## Sr2ScAg3Sb4 (P-4m2)
r2SCAN+rVV10 results
magnitude of the Sc quadrupole coupling constant: 1.82 MHz
frequency of the uppermost Sc NQR line: 0.390 MHz

## FePt/Si(110)
r2SCAN with HSE06 band edges results
remark: this method failed its lab check
Schottky barrier height for electrons: 0.65 eV
Schottky barrier height for holes: 0.47 eV

## C6Cl4S4 (P21/c, #14)
PET-MAD-S 1.6+D3(BJ) (machine-learned potential) results
minimum optical phonon frequency ω_min at the Γ point (imaginary modes negative): 21.04 cm⁻¹

## Mg5Pd2Ag (Pbam, #55)
r2SCAN results
Drude plasma energy ħΩ_p: 6.10 eV
root-mean-square Fermi velocity: 8.97 ×10⁵ m/s
resistivity–mean free path product (ρλ): 12.6 ×10⁻¹⁶ Ω m²
lowest plasma frequency ωp: 5.83 eV
largest principal value of ωp: 6.52 eV
resistivity × MFP along the best axis: 11.5 ×10⁻¹⁶ Ω m²

## In4N3As (P3m1)
PBEsol results
V/N: 18.1 Å3/atom

## La2Zn3InGa4 (P-4m2)
r2SCAN results
second-order elastic constant C11: 123 GPa
second-order elastic constant C12: 40.8 GPa
second-order elastic constant C13: 59.4 GPa
second-order elastic constant C33: 123 GPa
second-order elastic constant C44: 48.8 GPa
second-order elastic constant C66: 48.6 GPa

## RhCu2In (P4/mmm), +1.2% uniaxial strain along [001]
r2SCAN results
minimum optical phonon frequency ω_min at the Γ point (imaginary modes negative): 120.3 cm⁻¹

## MoSeS (P-3m1, #164)
r2SCAN+rVV10 results
average linear coefficient of thermal expansion (CTE) at 100 K: 4.3 ppm/°C
average linear coefficient of thermal expansion (CTE) at 200 K: 6.3 ppm/°C
average linear coefficient of thermal expansion (CTE) at 300 K: 7.0 ppm/°C
average linear coefficient of thermal expansion (CTE) at 400 K: 7.3 ppm/°C
average linear coefficient of thermal expansion (CTE) at 500 K: 7.4 ppm/°C
average linear coefficient of thermal expansion (CTE) at 700 K: 7.6 ppm/°C

## Ni4RhCu4 (I4/mmm, #139)
r2SCAN results
imaginary part of the dielectric constant due to interband transitions at 3 eV: 11
imaginary part of the dielectric constant due to interband transitions at 5 eV: 5.2

## K2PdF4 (C2/m, #12), (001) face
r2SCAN+rVV10 results
specific surface energy: 0.29 J m-2

## NaPuCl6 (Fm-3m)
r2SCAN+U results
energy above the hull (EAH): 111 meV/atom
volumetric mass density: 2.64 g/cm^3

## BeCuGaSe3 (Cc), +0.5% biaxial strain in the (001) plane
r2SCAN results
electron band mass: 0.16 mₑ

## LiF(100) [Fm-3m]/HfO2(001) [P42/nmc] stack
r2SCAN+rVV10 results
work of separation (WoS): 0.518 J m-2
minimum atom–atom distance between film and substrate: 1.93 Å
potential step due to the interface dipole: -1.84 eV

## amorphous Nb–O (28.6 at.% Nb and 71.4 at.% O), point defect V_O, mean over sites
HSE06 results
remark: this method missed its lab check; a learned potential made the glass; only 2 of 6 sites gave a value
Et − EV, vertical transition 0 → +1: 2.35 eV
0 → +1 charge transition level below the conduction band bottom, atoms fixed in the relaxed structure of charge state 0: 1.97 eV

## K2NiF4-type Ca2GeO4 (I4/mmm)
r2SCAN results
G: 96 GPa
Young modulus: 239 GPa

## CsCl-type CsBr (Pm-3m)
r2SCAN+rVV10 shifted to the HSE06 gap results
static index of refraction (electronic only): 1.75
ion-clamped dielectric constant: 3.06
refractive index n (λ = 589 nm): 1.78
Abbe number: 37
energy at which direct absorption first reaches 1 per micrometre: 5.79 eV
calculated absorption threshold measured from the band-gap energy: 0.01 eV
expt.: refractive index = 1.6984 (at 589.3 nm), electronic permittivity = 2.83

## Ca3Ag7Zn4 (C2/m)
r2SCAN results
Drude plasma energy ħΩ_p: 4.79 eV
root-mean-square Fermi velocity: 6.66 ×10⁵ m/s
resistivity–mean free path product (ρλ): 15.6 ×10⁻¹⁶ Ω m²
lowest plasma frequency ωp: 4.06 eV
largest principal value of ωp: 5.50 eV
resistivity × MFP along the best axis: 12.1 ×10⁻¹⁶ Ω m²

## Bi4As3Te (Pm)
r2SCAN+rVV10 results
Bader volume averaged over Bi sites: 28.5 Å3
Bader volume averaged over As sites: 28.2 Å3
Bader volume averaged over Te sites: 35.2 Å3

## CO2 (I-4m2, #119)
r2SCAN results
minimum optical phonon frequency ω_min at the Γ point (imaginary modes negative): 190.5 cm⁻¹
direction-averaged optical dielectric constant: 2.962
isotropically averaged refractive index n(λ → ∞): 1.721
optical birefringence (extraordinary minus ordinary): -0.002
expt.: CO2 (cubic): refractive index = 1.4 (at 589 nm, solid CO2)

## GaAl2N3 (Cm, #8), p-type carriers
HSE06 + SOC results
peak τ-scaled power factor σS²/τ at 300 K: 16 ×10¹⁰ W/(m K² s)
peak τ-scaled power factor σS²/τ at 600 K: 40 ×10¹⁰ W/(m K² s)
peak τ-scaled power factor σS²/τ at 900 K: 58 ×10¹⁰ W/(m K² s)

## Hg2NpO4 (P-1)
r2SCAN+rVV10 results
electron band mass: 4.70 mₑ

## Sc6ZnAl5 (Cmmm, #65)
r2SCAN results
bulk elastic modulus: 82 GPa

## Sr2TiO(PO4)2 (Cc), La on Sr's site, site 4a at 0 0.38 0.5
HSE06 results
remark: further charges may be stable
trap level Et − Ev (+/0): 3.64 eV
donor ionization energy (+/0): 0.89 eV

## Sr2Pd3InSn4 (P-4m2)
r2SCAN results
formation energy per atom: -0.67 eV atom⁻¹